Calculated properties

Formula, Symmetry, Theory, Cell volume per atom [Å3/atom], experimental value
chalcopyrite AgGaS2, I-42d, MACE-MPA-0 (machine-learned potential), 22.2, volume = 21.30 Å³/atom (diffraction)
cesium thallium chromium selenide (Cs3Tl3Cr2Se6), P-62m, PBE, 38.9, -
hafnium ruthenium platinum silicide (HfRuPtSi2), I-4m2, r2SCAN, 15.4, -
SrC2-I, -, PBE, 19.5, volume = 19.09 Å³/atom (diffraction)
Y4CoNi3Sb4, P-43m, PBEsol, 20.6, -
barium palladium germanide (BaPd2Ge2), I4/mmm, PBE, 22.5, -
NaAuSn, Pnma, PBE, 24.2, volume = 22.83 Å³/atom (diffraction)
intermetallic CsPt2In, I-42d, r2SCAN, 29.8, -
zirconium tungsten carbide (ZrWC), P3m1, PBE, 14.5, -
rubidium zinc oxide (Rb2Zn2O3), C2/m, r2SCAN, 16.4, -
thallium indium selenide (TlInSe2), I4/mcm, HSE06+D3, 26.6, volume = 27.90 Å³/atom (diffraction)
sodium lithium bismuth antimonide (Na2LiBiSb2), P4/mmm, r2SCAN, 25.1, -
niobium osmium hydride (Nb3Os5H2), Cmmm, r2SCAN, 12.8, -
barium holmium titanium oxide (Ba7Ho2Ti7O24), R3, r2SCAN, 13.3, -
intermetallic FePt5Ga2, Cmmm, r2SCAN, 14.7, -
intermetallic Th3IrGa2Al3, P-62m, r2SCAN, 21.7, -